crystal & symmetry & system & theory & remark & result & measured \\
\hline
C2 Ni5Ge3(100) on I4/mmm Ba2SnO4(001) & - & - & r2SCAN+rVV10 & this method failed a lab check: work of separation & work of separation 1.07 J/m2 & - \\
CS2 & Pnma & at 0.5 GPa & rVV10 & without LO-TO splitting & highest-frequency Γ mode without LO–TO splitting 1500 cm^-1 & CS2 (Cmce) at ambient pressure: highest zone-centre phonon = 1530 cm⁻¹ (ATR infrared) \\
cubic LaPdAs (lanthanum palladium arsenide) & F$\bar{4}$3m & - & AM05 & - & formation energy -1.05 eV atom⁻¹ & - \\
orthorhombic SrLaInO$_4$ (strontium lanthanum indium oxide) & Pca2$_1$ & - & hybrid DFT (HSE06) & - & high-frequency relative permittivity 3.82; refraction index 1.95; Δn 0.004; sub-bandgap reflectance 0.104; electronic part of the polarisability (α$_{el}$) 12.6 Å³ per formula unit & - \\